{"formula": "AsIn4PSb2", "sg": "#121", "xc": "MACE-MPA-0 (machine-learned potential)", "C44 [GPa]": 27.15, "Poisson's ratio (Hill)": 0.324, "estimated Vickers hardness (empirical correlation) [GPa]": 2.838, "longitudinal wave speed cL in a polycrystal [km/s]": 3.712, "polycrystalline shear wave velocity [km/s]": 1.893, "elastic-constant Debye temperature TD [K]": 198.9}
{"formula": "HfZr5", "sg": "P6/mmm", "xc": "PBEsol+SOC", "ρ (I ∥ a) at 300 K [uOhm cm]": 38, "electrical resistivity along the c axis at 300 K [uOhm cm]": 36}
{"formula": "As4In2Sr3", "sg": "#58", "xc": "r2SCAN and r2SCAN+rVV10", "electronic part of the relative permittivity (εel)": 9.89, "ionic permittivity": 6.93, "n": 3.15, "optical birefringence": 0.188, "normal-incidence reflectance below the band gap": 0.268, "electronic polarisability [Å³ per formula unit]": 45.8}
{"formula": "La2SSeTe4", "sg": "#38", "case": "T = 600 K", "xc": "r2SCAN+rVV10", "remark": "metallic, and in good metals electrons carry most of the heat; the lattice part leaves out scattering by electrons, so may be too high", "a-axis phonon thermal conductivity κph [W/m·K]": 2.4, "κL,b [W/m·K]": 2.1, "c-axis phonon thermal conductivity kph [W/m·K]": 0.35}
{"formula": "PdGe on top of 3C-SiC (001)", "xc": "r2SCAN with HSE06 band edges", "remark": "this method failed its lab check", "n-SBH [eV]": 0.62, "p-SBH [eV]": 1.60}
{"formula": "NaPb2LaSe4", "sg": "P2/m", "xc": "r2SCAN+rVV10", "closest La–Se contact distance [angstrom]": 2.98, "closest Na–Se contact distance [angstrom]": 2.99, "closest Pb–Se contact distance [angstrom]": 3.07}
{"formula": "SrPdZnSi2", "sg": "I-4m2", "xc": "r2SCAN meta-GGA", "volume [Å^3/atom]": 18}
{"formula": "BeGeN2", "sg": "#33", "case": "antimony substituting for germanium, Δμ from equilibrium with the host's decomposition products", "xc": "r2SCAN with HSE06 band edges", "remark": "further charges may be stable", "formation energy E_f of the defect with charge +1 for a Fermi level at the top of the valence band [eV]": 0.55, "formation energy E_f of the defect with charge 0 for a Fermi level at the top of the valence band [eV]": 4.29, "formation energy E_f of the defect with charge -1 for a Fermi level at the top of the valence band [eV]": 7.99}
{"formula": "Br2ILa", "sg": "#36", "case": "ε_[100] = -1%, uniaxial", "xc": "r2SCAN+D3(BJ)", "remark": "without LO-TO splitting", "highest Γ-point phonon frequency [cm-1]": 169}
{"formula": "Hg2In3S12ScSn2", "sg": "#12", "case": "silver interstitial defect", "xc": "r2SCAN+rVV10", "ΔV_rel(Ag_i) [Å^3]": 11.6, "change in the cell's net magnetic moment due to a single silver interstitial [μ_B]": 0.00}
{"formula": "ErMn6Sn6", "sg": "#191", "xc": "r2SCAN meta-GGA", "remark": "4f moments left out", "max. atomic moment [μ_B]": 3.63, "magnetic polarization J [T]": 0.00, "absolute spin polarisation at the Fermi level [%]": 0.00, "energy change from FM to the most stable non-FM ordering [meV per magnetic atom]": -4, "lab value": "ordered moment 8.9 μB (hexagonal MgFe6Ge6-type, for Er, 4.2 K, NMR), saturation moment per atom 0.3 μB (4.2 K, high-field free-powder magnetisation)"}
{"formula": "La2ZnAs4", "sg": "I-4m2", "xc": "r2SCAN meta-GGA", "occupation n_5d per La atom": 2.1, "occupation n_4f per La atom": 0.2, "DOS-weighted average of E − EF over occupied La 4f states [eV]": -1.31, "occupation n_3d per Zn atom": 9.9, "DOS-weighted average of E − EF over occupied Zn 3d states [eV]": -6.99, "occupation n_4s per As atom": 1.7}